* 3R-WS2 (space group R3m), +2.4% uniaxial strain along [1-100]: PET-OMAD-S+D3(BJ) (machine-learned potential) volume per atom 17 Å^3/atom [observed: unstrained WS2 (R3m): volume 17.74 Å³/atom (diffraction)]
* Li2PbNpSe4 (space group P2/m): r²SCAN largest local spin moment inside an integration sphere 3.08 Bohr magnetons
* BaGe2As2 (space group P42mc), 300 K: r²SCAN+rVV10 third-order force as a percentage of the second-order force for classical thermal displacements 19, 4ph percentage of the scattering rate of heat-carrying modes 6, Wigner coherence term as a percentage of total κL 8
* AgZnRhF6 (space group P-31c): r²SCAN Ag-site Vzz -2.20 ×10²¹ V/m², EFG asymmetry parameter η at the Ag site 0.00, Zn-site Vzz 2.12 ×10²¹ V/m², EFG asymmetry parameter η at the Zn site 0.00, modulus of the zinc nuclear quadrupole coupling e²Qq/h 6.25 MHz, highest Zn NQR frequency 1.87 MHz
* Mo6ZnSi (space group Pm-3): r²SCAN+DMFT at 600 K with a fixed double counting magnetic-ion character at the poorer band edge in DMFT, set to 0 if gapless or if a wide band determines the gap 0.00 %
* PdF4 (space group Fdd2): r²SCAN mean on-site interatomic force constant (IFC) for Pd 691 N/m, mean on-site interatomic force constant (IFC) for F 168 N/m
* CH3BrClF (space group Pnma): rVV10 wavenumber of the lowest-lying optical phonon at the Brillouin zone centre (negative if imaginary) 36.56 cm^-1
* Zr2PdPt (space group Pmn21): r²SCAN Fermi-level density of states g(EF) in the presence of SOC 0.64 per eV per atom
* calcium ferrite-type NaV2O4: r²SCAN+U formation energy -2.4 eV per atom
* MgScRhPd, (110) film, about 11 Å thick, with Li for the outermost Mg: PBEsol calculated band gap 0.0 eV
* amorphous Al0.7Sn0.3O1.65 on GaN: r²SCAN with hybrid band edges (remark: a learned potential made the glass; this method failed a lab check: barrier for electrons) conduction band offset (Al0.7Sn0.3O1.65 minus GaN) 0.368 eV
* layered perovskite strontium pyroniobate (space group Cmc21): r²SCAN total magnetic moment per atom 0.0 μB per atom